## KAlWO₅ (C2/c, no. 15)
r²SCAN shifted to the HSE06 gap results
onset of direct absorption at 1 per μm: 4.18 eV
calculated onset above band gap: 0.16 eV
onset of direct absorption at 10 per μm: 4.66 eV
direct absorption at 589 nm: 0.00 per μm
efficiency of an ideal solar cell 0.5 μm thick by direct absorption: 0.0 %

## orthorhombic CuGeO3 (Pmma), -1.5% uniaxial strain along [010], other dimensions held
HSE06+D3(BJ) results
remark: not the ground state; without LO-TO splitting
top optical phonon: 905 cm-1
experiment: unstrained CuGeO3 (Pmma): highest zone-centre phonon 879 cm⁻¹ (Raman scattering)